Cs3Co2Fe2O8 (P1, #1) was studied in r2SCAN+U, where its calculated least direct gap equals 0.85 eV. In the lab, MoSe2 (P63/mmc) shows a smallest direct gap of 1.6 eV (2H). Within HSE06 hybrid DFT, 2H-MoSe2 (P63/mmc) is found to have a calculated least direct gap of 1.80 eV. Experimentally, Ba2MgMoO6 (Fm-3m) has a band gap of 2.7 eV (powder, diffuse reflectance). Ba2MgMoO6 (Fm-3m) was studied in HSE06 hybrid DFT, where its calculated least direct gap equals 3.62 eV and its density equals 6.19 g/cm³. Pt2SeBr2 (I-4m2, #119) was studied in HSE06 hybrid DFT, where its calculated least direct gap equals 2.28 eV. In3BrCl2 (Cm, #8) was studied in HSE06 hybrid DFT, where its calculated least direct gap equals 2.51 eV. CsGaH4 (R3m, #160) was studied in HSE06 hybrid DFT, where its calculated least direct gap equals 5.98 eV. Measurements on Mg3As2 (cubic, Ia-3) find a band gap of 2.6 eV. Within r2SCAN meta-GGA, magnesium arsenide (Mg3As2) (Pbcn, #60) is found to have a calculated least direct gap of 1.31 eV. Within HSE06 hybrid DFT, BaZnPF (P4/nmm) is found to have a calculated least direct gap of 1.23 eV. Within HSE06 hybrid DFT, RbLa2TaO6 (P-31m, #162) is found to have a calculated least direct gap of 4.88 eV and a density of 4.75 g/cm³. Mn2ScTaO6 (R3) was studied in r2SCAN meta-GGA, where its calculated least direct gap equals 2.58 eV. Within r2SCAN+rVV10, BiThI7 (C2/m, #12) is found to have a calculated least direct gap of 2.58 eV. LiTlS2 (I-42d, #122) was studied in HSE06 hybrid DFT, where its calculated least direct gap equals 2.20 eV. Within HSE06+D3, MgBe2As2 (P-3m1) is found to have a calculated least direct gap of 3.32 eV and a density of 4.25 g/cm³. Cs2Pd3S4 (Fmmm) was studied in HSE06 hybrid DFT, where its calculated least direct gap equals 2.49 eV. NaBaBO3 (C2/m, #12) was studied in r2SCAN+rVV10, where its calculated least direct gap equals 4.49 eV. barium bromide (BaBr2) (Amm2, #38) was studied in r2SCAN+rVV10, where its calculated least direct gap equals 4.46 eV.